We ran DFT (PBEsol) on titanium tin nitride (Ti2SnN) (R3m) and found that its elastic modulus C13 is 108.8 GPa, its elastic modulus C33 is 285.7 GPa, its elastic modulus C44 is 95.50 GPa, its direction-averaged Drude plasma frequency is 4.510 eV, its in-plane Drude plasma frequency is 5.199 eV and its ħω_p,c is 2.637 eV.

We ran HSE06 hybrid DFT on yttrium silver phosphide (YAgP) (P-6m2) and found that its elastic modulus C13 is 44.64 GPa, its elastic modulus C33 is 139.3 GPa, its elastic modulus C44 is 53.07 GPa, its ν (Hill average) is 0.332, its polycrystalline longitudinal sound velocity is 4.815 km s⁻¹ and its shear sound speed (polycrystalline) is 2.413 km s⁻¹.

We ran DFT (PBEsol) on potassium lithium selenide (KLiSe) (P-6m2) and found that its elastic modulus C13 is 7.94 GPa, its elastic modulus C33 is 40.81 GPa, its elastic modulus C44 is 11.31 GPa, its ν (Hill average) is 0.232, its polycrystalline longitudinal sound velocity is 4.096 km s⁻¹ and its shear sound speed (polycrystalline) is 2.420 km s⁻¹.

We ran HSE06 hybrid DFT on L10 FeAu and found that its elastic modulus C13 is 107.6 GPa, its elastic modulus C33 is 153.3 GPa, its elastic modulus C44 is 9.52 GPa, its maximum site-projected spin moment is 3.397 μB, its ν (Hill average) is 0.419 and its polycrystalline longitudinal sound velocity is 3.196 km s⁻¹. Measurements on FeAu (P4/mmm) find an ordered moment of 2.5 μB (film, for Fe).

We ran DFT (PBEsol) on francium potassium niobium oxide (FrK2NbO4) (I-42m) and found that its elastic modulus C13 is 25.02 GPa, its elastic modulus C33 is 33.07 GPa, its elastic modulus C44 is 10.39 GPa, its ν (Hill average) is 0.355, its polycrystalline longitudinal sound velocity is 3.228 km s⁻¹ and its shear sound speed (polycrystalline) is 1.532 km s⁻¹.

When intermetallic MgTi2Sn (P4/mmm) is calculated with DFT (PBEsol), the elastic modulus C13 is 74.14 GPa, the elastic modulus C33 is 148.1 GPa, the elastic modulus C44 is 87.60 GPa, the direction-averaged Drude plasma frequency is 4.136 eV, the in-plane Drude plasma frequency is 4.385 eV and the ħω_p,c is 3.587 eV.

We ran DFT-LDA on Ti2CrIr2NiIn2 (P-4m2) and found that its elastic modulus C13 is 189.1 GPa, its elastic modulus C33 is 250.8 GPa, its elastic modulus C44 is 97.20 GPa, its maximum site-projected spin moment is 1.374 μB, its MAE per atom (> 0 for easy axis) is -0.057 meV atom⁻¹ and its Ku is -0.624 MJ/m³.

When Sc2SbAs (R-3m) is calculated with r2SCAN meta-GGA, the elastic modulus C13 is 56.60 GPa, the elastic modulus C33 is 130.7 GPa, the elastic modulus C44 is 62.85 GPa, the ν (Hill average) is 0.247, the polycrystalline longitudinal sound velocity is 5.280 km s⁻¹ and the shear sound speed (polycrystalline) is 3.059 km s⁻¹.

We ran DFT (PBEsol) on Al7As5Sb2 (R3m) and found that its elastic modulus C13 is 34.90 GPa, its elastic modulus C33 is 129.3 GPa, its elastic modulus C44 is 30.86 GPa, its ν (Hill average) is 0.270, its Vickers hardness predicted by an empirical model is 5.361 GPa and its polycrystalline longitudinal sound velocity is 5.377 km s⁻¹.

We ran DFT (PBEsol) on GaB2NP2 (P3m1) and found that its elastic modulus C13 is 55.87 GPa, its elastic modulus C33 is 405.2 GPa, its elastic modulus C44 is 107.5 GPa, its ν (Hill average) is 0.188, its Vickers hardness predicted by an empirical model is 19.90 GPa and its polycrystalline longitudinal sound velocity is 9.302 km s⁻¹.